Calculated properties

Task: estimate the DFT-r2SCAN result for Zr2Cu2Sn (space group P4/mbm).
Answer: abs(CQ) for Cu 23.1 MHz, frequency of the uppermost Cu NQR line 13.1 MHz, electric field gradient Vzz at Sn 1.95 ×10²¹ V/m² and ηQ(Sn) 0.00

Q: What does DFT-r2SCAN give for Ca2RhO4 (space group I41/acd)?
A: The net magnetization is 0.1 Bohr magnetons per atom.

Q: What does DFT-PBEsol give for BaPbF4 (space group P4/mmm, #123)?
A: The average electron effective mass is 0.51 m_0.

Q: What does r2SCAN+rVV10 give for BiScS2 (space group P3m1, #156)?
A: The interband part of Im ε(ω) at a photon energy of 0.5 eV is 0.00, the interband part of Im ε(ω) at a photon energy of 0.75 eV is 0.00, the interband part of Im ε(ω) at a photon energy of 1 eV is 0.23, the interband part of Im ε(ω) at a photon energy of 1.25 eV is 1.4, the interband part of Im ε(ω) at a photon energy of 1.5 eV is 3.6 and the interband part of Im ε(ω) at a photon energy of 2 eV is 6.6.

Task: estimate the DFT (LDA) result for magnesium tetraboride (space group Pnma, #62).
Answer: rigidity modulus 118 GPa and Young's modulus E 288 GPa

Q: What does HSE06 with spin–orbit coupling give for electrons in monoclinic Ga2S3 (space group Cc)?
A: The Seebeck coefficient at 600 K and a carrier concentration of 1e+20 cm⁻³ is -108 μV/K.

Q: What does DFT-HSE06 give for TaCuGeSi (space group P4/nmm, #129)?
A: The softest optical mode frequency at q = 0 (negative if unstable) is 86.09 cm⁻¹.

Task: estimate the DFT-r2SCAN result for WAlGe (space group F222, #22).
Answer: C_abs/V of a small sphere in water (400–700 nm) 9.3 μm²/μm³ and C_abs/V of a small sphere in water (700–1350 nm) 2.4 μm²/μm³

Experiment gives V3B2 (P4/mbm) a volume of 10.02 Å³/atom (diffraction).
Task: estimate the DFT-r2SCAN result for V3B2 (space group P4/mbm, #127).
Answer: volume per atom 10 A^3/atom

Task: estimate the r2SCAN+rVV10 result for C7H4BrNO3 (space group P21/c).
Answer: ΔE_hull 519 meV atom⁻¹, cohesive energy Ec 4.98 eV atom⁻¹ and calculated density 2.12 g cm⁻³

Q: What does RS-DDH give for CsNaMg2As2 (space group P4mm, #99)?
A: The theoretical bandgap is 1.6 eV.

Task: estimate the DFT-r2SCAN result for Zn(H2PO2)2·H2O (space group P2_1/c, #14).
Answer: elastic stiffness C44 16.6 GPa, elastic stiffness C55 16.4 GPa, elastic stiffness C66 19.8 GPa, elastic stiffness C15 -1.5 GPa, elastic stiffness C25 -0.6 GPa and elastic stiffness C35 -9.4 GPa

Task: estimate the r2SCAN+rVV10 result for C7H7BrN2O (space group P2_1, #4).
Answer: ΔHf -0.2 eV atom⁻¹

Q: What does PET-MAD, harmonic, on a structure that the potential relaxed and DFT didn't give for Hg2GeBi4 (space group Pm)?
A: The MLIP-predicted lowest ω_opt(Γ) (< 0 if imaginary) is 6 cm⁻¹, the ML-potential frequency of the top Gamma-point phonon excluding the LO shift is 278 cm⁻¹, the lowest cell-doubling zone-boundary phonon frequency (MLIP, imaginary modes shown as negative) is 3 cm⁻¹ and the MLIP maximum phonon frequency is 278 cm⁻¹.

Task: estimate the DFT-r2SCAN result for Ca10InNb5O24 (space group P1).
Answer: VB1–VB2 splitting 0.09 eV

Q: What does DFT-HSE06 give for AgIrTe2 (space group R-3m, #166)?
A: The theoretical bandgap is 0.7 eV.